First-principles data

Li3Y7Ge2S8 in P1 was studied in r2SCAN, where its bulk modulus equals 59 GPa.
Cu4Zn3Al in I4/mmm was studied in PBEsol, where its bulk modulus equals 137 GPa.
Ni8Pd3As4 in Fm-3m was studied in PBEsol, where its bulk modulus equals 203 GPa.
ilmenite iron(II) titanate was studied in PBE, under hydrostatic pressure, where its bulk modulus equals 180 GPa. In experiments on FeTiO3 (R-3), the bulk modulus is 170 GPa (ilmenite, refined with K' = 8).
Within PBEsol, LaB2C2 in P4/mbm is found to have a bulk modulus of 173 GPa.
KEu2CuS6 in Fddd was studied in r2SCAN, where its bulk modulus equals 26 GPa.
Within r2SCAN, RhO2 in Pa-3 is found to have a bulk modulus of 286 GPa.
Nb6NiAu in Pm-3 was studied in SG4, where its bulk modulus equals 199 GPa.
Nb2CAs MAX phase in P63/mmc was studied in LDA, where its bulk modulus equals 233 GPa. As measured, Nb2CAs (P63/mmc) has a bulk modulus of 224 GPa (MAX phase).
ScZrNi4Al2 in P-6m2 was studied in r2SCAN, where its bulk modulus equals 143 GPa.
Within HSE06, åkermanite (dicalcium magnesium disilicate) is found to have a bulk modulus of 93 GPa. Measurements on it find a bulk modulus of 93.5 GPa (powder, synchrotron X-ray diffraction).
Within PBEsol, GaB3N4 in P-43m is found to have a bulk modulus of 316 GPa.